* RaTeO3 (P21/m): r²SCAN electron density of states mass 3.9 m_e, effective density of conduction states at 300 K 1.9e+20 per cm³, distance to the next conduction band 0.91 eV, hole mass 1.8 m_e, hole density of states mass 4.0 m_e, effective density of valence states at 300 K 2e+20 per cm³
* tetragonal Mg3GaN3 (P4/mmm, #123): SevenNet-0 (machine-learned potential) lowest optical phonon at the zone centre (negative if imaginary) 98.72 cm⁻¹
* orthorhombic K2ZnSe2 (Ibam, #72): G0W0 with spin-orbit coupling computed band gap 3.91 eV [expt.: band gap = 3.4 eV (powder, diffuse reflectance)]
* monoclinic Li4VTe3O12 (P2, #3): HSE06 computed least direct gap 2.42 eV, computed band gap with spin-orbit coupling 2.35 eV
* monoclinic Ca16Mg12Pd (Cm, #8): r²SCAN states at the Fermi level 0.74 per eV per atom
* tetragonal ScCr4C4 (I4/m, #87), under an applied pressure of 6 GPa: r²SCAN volume 10.0 Å³/atom
* monoclinic CdN6 (C2, #5), under an applied pressure of 5 GPa: r²SCAN lowest optical phonon at the zone centre (negative if imaginary) 57.31 cm⁻¹, mean electronic relative permittivity 4.029, long-wavelength refractive index (mean over directions) 2.007
* monoclinic Ag2HgGeSe2S2 (C2, #5): r²SCAN+rVV10 elastic constant (C46) 0.1 GPa
* orthorhombic Ca3Pd2Pt (Cmmm, #65): r²SCAN elastic constant (C44) 30.3 GPa, elastic constant (C55) 30.3 GPa, elastic constant (C66) 19.1 GPa
* tetragonal ordered In0.5Al0.5Sb (P-4m2, #115), +0.8% biaxial strain parallel to (001): PET-MAD-S 1.6+D3(BJ) (machine-learned potential) energy relative to the unstrained cell 0.816 meV/atom, mean in-plane stress, positive in tension 0.518 GPa
* tetragonal Cu2InAlSe4 (I-4, #82), T = 300 K: r²SCAN lattice thermal conductivity (a) 5.0 W/(m K), lattice thermal conductivity (b) 5.0 W/(m K), lattice thermal conductivity (c) 5.2 W/(m K)
* monoclinic RhPtAg (P2/c, #13), (2+2) SL: PBEsol density of states within about 0.4 eV of the Fermi level 1.165 states/eV per atom, shear modulus (Hill average) 77.53 GPa, Young's modulus (Hill average) 207.9 GPa, Poisson's ratio (Hill average) 0.341, longitudinal speed of sound in a polycrystal 4.620 km/s, transverse speed of sound in a polycrystal 2.272 km/s
* MgCoSb (P4/nmm): r²SCAN log moment slope with log volume 2.17, hydrostatic bulk modulus 79.3 GPa
* Pm-3m PdCu3(100) on Pm-3m CoAl(110): r²SCAN+rVV10 work of separation 3.62 J/m², shortest distance across 2.38 Å, contact potential -0.0717 eV
* rhombohedral magnesium hexafluorogermanate (R-3, #148), T = 600 K: r²SCAN median free path (heat carriers) 11 nm, median speed (heat carriers) 3.0 km/s, median lifetime (heat carriers) 3.2 ps
* Zn2TaN3 (Cmc21), N on Zn's site: HSE06 (remark: further charges may be stable) transition level above valence band (+3/+1) 0.88 eV, transition level below conduction band (+3/+1) 2.62 eV, transition level above valence band (+1/-1) 1.78 eV, transition level below conduction band (+1/-1) 1.72 eV, transition level above valence band (-1/-2) 2.53 eV, transition level below conduction band (-1/-2) 0.96 eV
* SrCaPd2P2 (P-3m1): r²SCAN width of hyperbolic range 0.52 eV, mean interband ε2 from 800 to 2500 nm 8.2
* Cs2HgI (Cmcm): r²SCAN+rVV10 colour CIELAB (L*) 35, colour CIELAB (a*) 8, colour CIELAB (b*) 4, colour CIELAB (C*) 9
* monoclinic Zr2NiPtSn2 (Pm, #6): r²SCAN electrons per atom (filled shells, Sn 5s) 1.4, band centre from the valence band top (filled shells, Sn 5s) -7.70 eV, electrons per atom (filled shells, Sn 5p) 3.1, band centre from the valence band top (filled shells, Sn 5p) -2.59 eV
* LaIr3B2 (P6/mmm): r²SCAN interband ε2 (0.5 eV) 27, interband ε2 (0.75 eV) 32, interband ε2 (1 eV) 19, interband ε2 (1.25 eV) 17, interband ε2 (1.5 eV) 19, interband ε2 (2 eV) 24
* (111)-oriented cubic barium boride surface (Pm-3m, #221), terminated by 3 B, with Ba beneath: r²SCAN work function 3.82 eV [expt.: BaB6 (Pm-3m): work function = 3.45 eV (Richardson constant 16 A/cm2K2)]
* tetragonal CuPS3 (P42/mnm, #136): HSE06 computed least direct gap 2.39 eV, computed band gap with spin-orbit coupling 2.23 eV [expt.: band gap = 2.2 eV (298 K, UV-vis diffuse reflectance)]
* Ruddlesden-Popper distrontium titanate: r²SCAN electrons per atom (filled shells, Ti 3d) 2.0, band centre from the valence band top (filled shells, Ti 3d) -3.02 eV, electrons per atom (filled shells, O 2p) 5.1, band centre from the valence band top (filled shells, O 2p) -1.77 eV
* monoclinic Tl2CrNp2S6 (C2/m, #12): r²SCAN+rVV10 site moments (Cr) 2.88 μB
* trigonal CaMgZnAs2 (P3m1, #156): evGW0 from r²SCAN least direct gap by evGW0 1.86 eV
* In5Al2As5Sb2 (R3m): r²SCAN lowest optical phonon at the zone centre (negative if imaginary) 24.77 cm⁻¹, mean lattice thermal conductivity at 300 K 11.02 W/(m K), lattice thermal conductivity across the c axis at 300 K 12.92 W/(m K), lattice thermal conductivity along the c axis at 300 K 7.223 W/(m K), mean lattice thermal conductivity at 300 K with a single isotope of each element 11.06 W/(m K)
* hexagonal La5Si3P (P63/mcm, #193): r²SCAN band centre from the Fermi level (filled shells, P 3p) -2.33 eV
* monoclinic ordered ZnTe0.5Se0.5 (Cm, #8): r²SCAN+rVV10 and r²SCAN elastic constant (C46) 7.8 GPa
* TiS3 (P21/m), at 600 K: r²SCAN+rVV10 lattice thermal conductivity 3.9 W/(m K), isotopically pure lattice thermal conductivity 3.9 W/(m K), lattice thermal conductivity in 100 nm grains 3.1 W/(m K), lattice thermal diffusivity 1.8 mm²/s, isochoric heat capacity 2.15 MJ/(m³ K), heat capacity weighted anharmonic linewidth percent of frequency 5.9
* (0001)-oriented trigonal NaCa4Ag2Te6 surface (P-3m1, #164): r²SCAN work function 4.05 eV
* tetragonal LaSc5Ag4 (P4/mmm, #123): r²SCAN unscreened plasma energy of free electrons 4.10 eV, least unscreened plasma energy over polarisations 2.64 eV, lowest plasmon 11.14 eV, plasmonic quality −ε1/ε2 at 633 nm 0.47, sunlight absorbed by an opaque piece 38 %, daylight through a 10 nm film 39 %
* Sc2CoAgSn2 (P3m1): r²SCAN mean Bader basin volume (Sc) 12.2 Å³, mean Bader basin volume (Co) 18.5 Å³, mean Bader basin volume (Ag) 23.1 Å³, mean Bader basin volume (Sn) 27.2 Å³